DFT results

Formula, Symmetry, Case, experiment, Functional, V/N [Å3/atom]
AuB₃Sc₂, "P3̄m1, #164", -, -, r2SCAN meta-GGA, 12.4
Hf₂Sb₃Te, "Cm, #8", -, -, r2SCAN+rVV10, 24.6
SbZr, "Cmcm, #63", -, -, r2SCAN meta-GGA, 23.8
Gd2Si0.25Ge0.75O5, P21/c, random alloy, -, r2SCAN meta-GGA, 13.5
Ca2Ni3CuGe2, P3m1, -, -, DFT (PBEsol), 17.3
NbV3O8, Pmma, -, -, r2SCAN+U, 10.5
Ce₃Sn₇, "Cmmm, #65", -, -, r2SCAN meta-GGA, 27.5
CuF₈Na₂Rh, "C2/m, #12", -, -, r2SCAN+U, 13.2
AuIn₂Ti, "P4/mmm, #123", -1.2% uniaxial strain along [001], -, HSE12s+SOC, 18.9
C₉RbTa₉, "P4/mmm, #123", -, -, r2SCAN meta-GGA, 12.6
WHf2S5Te, P3m1, -, -, HSE06+D3(BJ), 20.0
Co₂Ni₂RuSi₁₀, "R3m, #160", at 3 GPa, -, DFT (PBEsol), 12.9
Ba4LaO5, I4, -, -, r2SCAN+rVV10, 20.0
HgMgSSe, "P3m1, #156", -, -, r2SCAN meta-GGA, 26.0
Al₅Ni₂Zr, "I4/mmm, #139", -, -, SG4, 14.4
GeSi₂Sn, "Fmm2, #42", at 2 GPa, -, DFT (PBEsol), 24.5
GaInO₄Zn, "Imma, #74", -, -, r2SCAN meta-GGA, 11.6
KSe₄U, "C2/m, #12", -, -, r2SCAN+rVV10, 28.6
IrTi, "P4/mmm, #123", -, volume 14.74 Å³/atom (diffraction), r2SCAN+SOC, 14.9
In6W0.25Te0.75O12, R-3, random alloy, -, r2SCAN meta-GGA, 12.3
Na3PaSe4, Cmmm, -, -, r2SCAN+rVV10, 25.4
Pt3AuZn4, P4/mmm, -, -, DFT (PBEsol), 14.3
Fe₂IrPt, "I4/mmm, #139", -, -, r2SCAN meta-GGA, 13.6
Sc6Al2O, Fm-3m, -, -, r2SCAN meta-GGA, 19.1
MoO₆Y₂, "Ccce, #68", -, MoO6Y2 (C2/c): volume 12.70 Å³/atom (diffraction), PET-OMat-S (machine-learned potential), 13.2
NdPtGa3, I-4m2, -, -, r2SCAN meta-GGA, 18.9
Ruddlesden-Popper O₄Sr₂Ti, "I4/mmm, #139", -, volume 13.58 Å³/atom (diffraction), r2SCAN meta-GGA, 13.6
AsCuHf₂, "P2₁/m, #11", -, -, r2SCAN meta-GGA, 17.4
CuInZr₂, "I4/mmm, #139", -, -, r2SCAN meta-GGA, 19.4
Bi₂In₉Sn, "P4/mmm, #123", +0.5% biaxial strain in the (001) plane, -, DFT (PBEsol), 26.9
CdCu₂GeS₂Se₂, "Fmm2, #42", -, -, r2SCAN meta-GGA, 21.4
CrF₆V, "R3̄, #148", -, -, HSE06 hybrid DFT, 12.7